First-principles data

## tetragonal CoPtRh2 (P4/mmm)
DFT (r2SCAN) results
bulk modulus: 248 GPa

## Zn3In2Se6 (R3)
PET-OMat-S+D3(BJ) (machine-learned potential) results
bulk modulus: 42 GPa

## orthorhombic Mg3RhSn2 (Immm)
DFT (r2SCAN) results
bulk modulus: 67 GPa

## orthorhombic CsCu2Te4V (Pma2)
DFT (r2SCAN) results
bulk modulus: 16 GPa

## rhombohedral As3Sb (R-3m)
r2SCAN+rVV10 results
bulk modulus: 39 GPa

## monoclinic O8ScTe2V (P2_1/c)
r2SCAN+rVV10 results
bulk modulus: 50 GPa

## trigonal SSe4TeZn6 (P3m1)
Stillinger-Weber (force field) results
bulk modulus: 80 GPa

## monoclinic CuPd6Te (C2/m)
DFT (r2SCAN) results
bulk modulus: 160 GPa

## LaRhIr2 (R-3m)
DFT (r2SCAN) results
bulk modulus: 189 GPa

## monoclinic MgO8V3Zn2 (C2/m)
r2SCAN+U results
bulk modulus: 178 GPa

## orthorhombic Ag3Ni5 (Cmmm)
SevenNet-0 (machine-learned potential) results
bulk modulus: 152 GPa

## triclinic Al4Cl4SSe3 (P1)
rVV10 results
bulk modulus: 19 GPa

## orthorhombic B4Hf2Mn5 (Fmmm)
DFT (r2SCAN) results
bulk modulus: 175 GPa

## tetragonal As2Ni4Sb2Zr3 (I-42m)
DFT (r2SCAN) results
bulk modulus: 122 GPa

## orthorhombic C2Nb4Zn (Cmcm)
DFT (r2SCAN) results
bulk modulus: 219 GPa

## pyrite-type germanium(IV) oxide
DFT (r2SCAN) results
bulk modulus: 281 GPa
experiment: GeO2 (argutite, P42/mnm): bulk modulus 258 GPa (isothermal)

## millerite (nickel sulphide)
DFT (r2SCAN) results
bulk modulus: 75 GPa
experiment: bulk modulus 111 GPa (single crystal, single-crystal X-ray diffraction to 34.7 GPa)

## orthorhombic Al2O5V (Cmcm)
DFT (r2SCAN) results
bulk modulus: 213 GPa

## orthorhombic RhVO4 (rhodium orthovanadate) (Imma)
r2SCAN+U results
bulk modulus: 157 GPa

## orthorhombic Al2Au10Sr (Fmmm)
DFT (r2SCAN) results
bulk modulus: 103 GPa

## orthorhombic B6OsTm2 (Pbam)
DFT (r2SCAN) results
bulk modulus: 227 GPa

## tetragonal GaLaNPt (P4/nmm)
DFT (r2SCAN) results
bulk modulus: 136 GPa

## orthorhombic As2Ba2Bi (Immm)
r2SCAN+rVV10 results
bulk modulus: 45 GPa

## trigonal ClCs3F2 (P-3m1)
DFT-PBEsol results
bulk modulus: 21 GPa